First-principles data

Calculations on Y3AuGa3 [C2/m] with DFT-r2SCAN yield a volume of 22.5 A^3/atom.
Calculations on Sn3WS2Se3 [P3m1] with r2SCAN+rVV10 yield a volume of 24.1 A^3/atom.
Calculations on NiGa2S4 [C2] with DFT-r2SCAN yield a volume of 20.6 A^3/atom.
With r2SCANh, we obtain for MgInGaSnN4 [Pc] a volume of 13.5 A^3/atom.
Calculations on KNaCaCuO2 [I-4m2] with DFT-r2SCAN yield a volume of 16.9 A^3/atom.
Calculations on In3Ga2As4Sb [R3m] (at 3 GPa) with DFT-r2SCAN yield a volume of 26.2 A^3/atom.
Calculations on RbCa2Cl5 [Immm] (at 1.5 GPa) with DFT-PBEsol yield a volume of 25.0 A^3/atom.
Calculations on V5Ru2Fe [I4/mmm] (under uniaxial strain of -1% in the [001] direction) with MACE-MPA-0 (machine-learned potential) yield a volume of 13.1 A^3/atom.
With DFT-r2SCAN, we obtain for InSn [P-6m2] a volume of 26.7 A^3/atom.
Calculations on BiCuIrO6 [Pc] with r2SCAN+U yield a volume of 11.8 A^3/atom.
With DFT-r2SCAN, we obtain for La3Pd5 [Cmcm] a volume of 22.1 A^3/atom.
Calculations on Al2NP [R3m] (-3% biaxial strain in the (0001) plane) with N12 yield a volume of 13.7 A^3/atom.
Calculations on PbGe2Si5 [P3m1] with DFT (LDA) yield a volume of 21.8 A^3/atom.
With DFT-HSE06, we obtain for GaAl6Sb4As3 [R3m] (+1.5% biaxial strain in the (0001) plane) a volume of 27.0 A^3/atom.
In the lab, LiTaO3 (R3c) shows a volume of 10.56 Å³/atom (diffraction). Calculations on LiTaO3 [P-1] with DFT-r2SCAN yield a volume of 12.3 A^3/atom.
With r2SCAN+D3(BJ), we obtain for InSbSSe2 [P3m1] (under uniaxial strain of -0.5% in the [11-20] direction) a volume of 25.3 A^3/atom.